Computed values

MgVI4 (space group R-3m), +2.4% uniaxial strain along [11-20] by HSE06+D3(BJ) => lowest optical-branch frequency at the BZ center (negative for an imaginary mode) 20.95 cm-1
Pd$_{6}$CuGa$_{2}$ (space group No. 136) by r2SCAN meta-GGA => average QTAIM charge of Pd -0.27 e, average QTAIM charge of Cu 0.26 e, average QTAIM charge of Ga 0.68 e
Sc3Hf (space group P21/m) by PET-OMAD-S (machine-learned potential) => incompressibility 57 GPa
LaY2Cu2Al7 (space group R-3m) by r2SCAN meta-GGA => shear modulus G 68.6 GPa, Young modulus 165 GPa, Poisson ratio 0.20, ρ$_{calc}$ 4.64 g/cm³, incompressibility K 91.6 GPa, Ranganathan–Ostoja-Starzewski anisotropy index 0.09
AgCd$_{2}$AlSe$_{4}$ (space group No. 121), (110) facet, outermost layer AgAlSe$_{2}$, subsurface Se, from the bulk band edges by HSE06 hybrid DFT => conduction band minimum below the vacuum level 4.43 eV
BeS(100) covered by MgO(100) by r2SCAN+rVV10 with HSE06 band edges => valence band offset ΔE$_{v}$ (positive if lower in BeS) -2.15 eV, conduction band offset ΔE$_{c}$ (positive if lower in BeS) 0.468 eV
LaMg$_{3}$As$_{3}$ (space group No. 194) by r2SCAN+rVV10 => electric field gradient V$_{zz}$ at La 1.92 ×10²¹ V/m², η of the EFG at La 0.00, magnitude of C$_{Q}$(La) 9.54 MHz, highest nuclear quadrupole resonance frequency of lanthanum 2.05 MHz
Rb$_{3}$Pr$_{2}$HoTe$_{6}$ (space group No. 12) by r2SCAN+rVV10 => effective mass of holes in the a direction 0.40 m_e, m$_{h}$* (∥ b) 0.40 m_e, hole effective mass perpendicular to the ab plane 2.4 m_e
Al$_{0.77}$La$_{0.23}$O$_{1.018}$N$_{0.321}$ glass by r2SCAN+rVV10 (remark: a learned potential made the glass; this method failed its lab check; its conductivities tend to be low) => vibrational thermal conductivity at 600 K in the Allen–Feldman model 1.20 W/mK
GeSi$_{7}$ (space group No. 121), (001)-plane biaxial strain: +3%, cell clamped out of plane by DFT-LDA => E$_{strained}$ − E$_{unstrained}$ 23.00 meV atom⁻¹, mean in-plane normal stress in the tension-positive convention 5.773 GPa
ScNiRhPd (space group No. 47) by r2SCAN meta-GGA => minimum nickel–palladium bond distance d$_{min}$ 2.69 Å, minimum scandium–rhodium bond distance d$_{min}$ 2.69 Å
SrAl$_{2}$Te$_{4}$ (space group No. 125) by r2SCAN+rVV10 and r2SCAN => Frohlich constant for electrons 0.742, stabilisation energy of the electron polaron 18 meV, polaron effective mass m*$_{p}$ (electron) 0.33 m_e, average ħω_LO 23 meV
KBaCuBr$_{4}$ (space group No. 11) by r2SCAN+rVV10 shifted to the HSE06 gap => refractive index along the b axis at 589 nm 1.83, principal index of refraction at λ = 589 nm with vibration direction 39° from c 1.86, n(589 nm) at 20° from the a axis 1.87
Ba2YB18 (space group P4/mmm) by r2SCAN meta-GGA => electric field gradient V$_{zz}$ at Ba 0.11 ×10²¹ V/m², η of the EFG at Ba 0.00, magnitude of C$_{Q}$(Ba) 0.601 MHz, highest nuclear quadrupole resonance frequency of barium 0.300 MHz, electric field gradient V$_{zz}$ at Y -0.40 ×10²¹ V/m², η of the EFG at Y 0.00
InGaP$_{2}$(112) [zincblende (110)] covered by hexagonal GaN(11$\bar{2}$0) by r2SCAN+rVV10 with HSE06 band edges => valence band offset ΔE$_{v}$ (positive if lower in InGaP$_{2}$) -1.36 eV, conduction band offset ΔE$_{c}$ (positive if lower in InGaP$_{2}$) 0.06 eV
H2Sb2ZrO6 (space group P-3m1) by rVV10 (remark: doubtful: it relaxed to a cell whose proportions differ from the given one's by over 8%) => lowest optical-branch frequency at the BZ center (negative for an imaginary mode) -105.2 cm-1
LiRaRhF$_{6}$ (space group No. 149) by r2SCAN meta-GGA => heat of formation -2.90 eV/atom
Mg$_{4}$Rh$_{2}$SnSi (space group No. 187) by r2SCAN meta-GGA => spectral width of the hyperbolic regime 0.22 eV, average interband ε₂ between 800 and 2500 nm 17
In$_{2}$O$_{3}$ (indium oxide) (space group No. 12), without spin polarization by r2SCAN meta-GGA => cell volume per atom 13.2 Å³ per atom; vs lab value: In2O3 (R-3c): volume = 12.61 Å³/atom (diffraction)
Sc$_{2}$TiB$_{6}$ (space group No. 191) by r2SCAN meta-GGA => L* (CIELAB colour) 73, color coordinate a* -6, b* coordinate in CIELAB colour space 1, chroma C* 6
TiTa$_{3}$Mn$_{2}$ (space group No. 123) by r2SCAN meta-GGA => cell volume per atom 15.2 Å³ per atom
BaSr$_{2}$Zn$_{3}$O$_{6}$ (space group No. 5), 6 GPa by DD-r2SCANH => computed band gap 5.27 eV
La3Rh4Si4 (space group Immm) by r2SCAN meta-GGA => mean La Bader volume 20.8 Å³, mean Rh Bader volume 21.3 Å³, mean Si Bader volume 16.9 Å³
ZrRhAl5 (space group P4/mmm) by DFT (PBEsol) => heat of formation -0.63 eV/atom
SrYbAl$_{3}$O$_{7}$ (space group No. 35) by r2SCAN meta-GGA => magnetic moment at the Yb site 0.92 μ_B
TmCu₂Si₂ (space group I4/mmm, no. 139) by r2SCAN meta-GGA => free-carrier plasma energy without interband screening 4.95 eV, lowest unscreened intraband plasma energy over electric-field directions 4.76 eV, lowest plasmon frequency 17.11 eV, solar absorptivity of the opaque material 46 %, daylight transmission at 10 nm thickness 29 %, spectral width of the hyperbolic regime 0.00 eV
α-alumina, nearest-neighbor Cu$_{\mathrm{i}}$–La$_{\mathrm{Al}}$ pair by HSE06 hybrid DFT (remark: the host may rearrange around La_Al–Cu_i(-1)) => metastable E(-/0) - E$_{VBM}$ 6.74 eV, metastable E$_{CBM}$ - E(-/0) 1.37 eV
In4GaAs5 (space group I-4) by HISS => computed band gap 0.96 eV; vs lab value: In0.8Ga0.2As (alloy, zinc blende, F-43m): band gap = 0.56 eV (film, 77 K, photoluminescence)
Mg$_{3}$Ag$_{2}$Sn (space group No. 123) by r2SCAN meta-GGA => Fermi-level density of states g(E$_{F}$) in the presence of SOC 0.31 per eV per atom
BAs(110) with a SiO$_{2}$(100) [P4$_{1}$2$_{1}$2] overlayer by r2SCAN+rVV10 => minimum distance across the interface d$_{min}$ 1.42 Å
Nb$_{5}$Cr$_{4}$Mn (space group No. 123) by r2SCAN meta-GGA => N(E$_{F}$) 0.78 per eV per atom
Cs$_{2}$TaNbO$_{6}$ (space group No. 44) by MACE-MPA-0 (machine-learned potential) => cell volume per atom 20.2 Å³ per atom